Calculated properties

first-order quasi-harmonic phonons in HSE06 (with r2SCAN's k-mesh correction) run on tetragonal yttrium niobium oxide YNbO₄ (I4₁/amd) finished: vibrationally corrected HSE06 volume V at T = 300 K = 14.62 A^3/atom, proportion of the positive thermal expansion contribution cancelled by negative-Grüneisen phonons at 300 K in HSE06 = 27 % [lab value: YNbO4 (C2/c): volume 12.36 Å³/atom (diffraction)]